First-principles data

[r²SCAN+rVV10] monoclinic C7H4BrNO3 (P21/c): volume = 11.3 Å³/atom
[r2SCAN] tetragonal MoNi2Ag (P4/mmm): volume = 13.4 Å³/atom
[r²SCAN+U] orthorhombic Li4Mn(BO3)2 (Pnnm): volume = 9.2 Å³/atom
[r²SCAN+rVV10] RbNaPa2S5 (I4/mcm): volume = 24.4 Å³/atom
[PBEsol] orthorhombic Sr2Ga3Ge (Pmm2): volume = 24.5 Å³/atom
[r2SCAN] monoclinic Zr2TiNi3PdAs4 (Pm): volume = 16.0 Å³/atom
[r2SCAN] Co2GaGe2 (P-3m1): volume = 13.4 Å³/atom
[PBEsol] trigonal BaSbAsO6 (P312): volume = 14.6 Å³/atom
[LDA] rock salt mercuric oxide: volume = 13.7 Å³/atom [observed: HgO (Imm2): volume 16.13 Å³/atom (diffraction)]
[EAM (force field)] monoclinic FePt3Ni8 (P2/m), +1.5% biaxial strain in the (100) plane: volume = 11.6 Å³/atom
[r²SCAN+rVV10] Hg2SnBr6 (P-1): volume = 32.4 Å³/atom
[r2SCAN] trigonal Mg6Sn2Ge (P-3m1): volume = 24.3 Å³/atom
[r²SCAN+U] monoclinic NaLiMoF6 (C2/c): volume = 12.8 Å³/atom
[PBEsol] TiSnSb (Fddd): volume = 21.1 Å³/atom [observed: volume 21.56 Å³/atom (diffraction)]
[r2SCAN] Sr2(HF)2(HF2)2(PF6)F (P4122): volume = 12.2 Å³/atom [observed: volume 12.18 Å³/atom (diffraction)]
[HSE06] tetragonal MgHgZn2S4 (I-42m): volume = 22.0 Å³/atom
[r2SCAN] BaSn2 (P63/mmc): volume = 36.1 Å³/atom [observed: BaSn2 (P-3m1): volume 34.65 Å³/atom (293 K, diffraction)]
[r2SCAN] YCu2As2 (P-3m1): volume = 18.6 Å³/atom
[r2SCAN] cubic MgZn4Al (F-43m): volume = 15.7 Å³/atom
[r²SCAN-L] L10 PtHg: volume = 18.2 Å³/atom [observed: volume 16.88 Å³/atom (diffraction)]
[HSE06] monoclinic Rb4CuAu3O8 (Cm): volume = 21.6 Å³/atom
[LDA] triclinic In2Se5S (P1), -1% uniaxial strain along [001]: volume = 25.6 Å³/atom
[r2SCAN] tetragonal Zr6TiNb (I4/mmm): volume = 21.9 Å³/atom
[r2SCAN] MgZr3Ru2 (P4/mmm): volume = 18.6 Å³/atom
[r2SCAN] orthorhombic RbLaF4 (Pnma): volume = 16.8 Å³/atom [observed: volume 16.84 Å³/atom (295 K, diffraction)]
[r²SCAN+rVV10] K2MgZn2Se4 (C2/m): volume = 24.6 Å³/atom
[r²SCAN+SOC] tetragonal Ag2CuNTe4 (I-4): volume = 25.5 Å³/atom
[r2SCAN] CuGeAsSe (R3m): volume = 21.8 Å³/atom
[vdW-DF3-opt2] rhombohedral gallium telluride (R3m): volume = 30.5 Å³/atom [observed: GaTe (C2/m): volume 29.94 Å³/atom (diffraction)]
[r2SCAN] tetragonal Y2CoNi3Ge4 (P-4m2): volume = 15.7 Å³/atom
[r²SCAN+U] spinel manganese chromite: volume = 10.8 Å³/atom [observed: volume 10.72 Å³/atom (diffraction)]
[PBEsol] monoclinic La4PdO7 (C2/m), -0.5% uniaxial strain along [001]: volume = 15.1 Å³/atom [observed: unstrained La4PdO7 (C2/m): volume 15.51 Å³/atom (diffraction)]